First-principles data

HSE06 gives hemimorphite (Zn4Si2O7(OH)2·H2O) a calculated minimum direct band gap of 5.46 eV and a calculated energy gap including spin-orbit interaction of 5.23 eV.
HSE06 gives GdRuO4 (space group C2/c) a calculated minimum direct band gap of 2.25 eV.
HSE06 gives indium orthotantalate (space group #30) a calculated minimum direct band gap of 5.18 eV, a calculated energy gap including spin-orbit interaction of 5.08 eV and a calculated direct band gap with SOC of 5.17 eV.
Measurements on Cu2GeSe3 (Cc) find a band gap of 0.81 eV (300 K, optical absorption edge). HSE06 predicts that copper germanium selenide (space group #9) has a calculated minimum direct band gap of 0.46 eV, a calculated energy gap including spin-orbit interaction of 0.40 eV and a calculated direct band gap with SOC of 0.42 eV.
HSE06 gives Rb2 Se4 Sr1 Zr1 (space group #10) a calculated minimum direct band gap of 1.59 eV and a calculated energy gap including spin-orbit interaction of 1.53 eV.
HSE06 gives Cu1 K2 P3 S9 (space group #14) a calculated minimum direct band gap of 3.02 eV and a calculated energy gap including spin-orbit interaction of 2.95 eV.
HSE06 gives CuMgP2O7 (space group P-1) a calculated minimum direct band gap of 4.24 eV.
HSE06 predicts that NaLaMgWO6 (space group C2/m) has a calculated minimum direct band gap of 4.70 eV and a calculated energy gap including spin-orbit interaction of 4.59 eV.
HSE06 gives As2 K2 Pd1 (space group #63) a calculated minimum direct band gap of 1.59 eV.
When K3SmAs2S8 (C2/c) is measured, the band gap is 2.2 eV (UV/vis/NIR spectroscopy). B3LYP predicts that K3SmAs2S8 (space group C2/c) (on the r2SCAN+rVV10 structure) (remark: 4f levels left out) has a calculated minimum direct band gap of 3.22 eV.
B3LYP predicts that Al4 Ba1 Se7 (space group #7) (on the r2SCAN+rVV10 structure) has a calculated minimum direct band gap of 3.84 eV.
HSE06 gives α-lithamide (space group #82) a calculated minimum direct band gap of 5.07 eV and a calculated energy gap including spin-orbit interaction of 4.88 eV.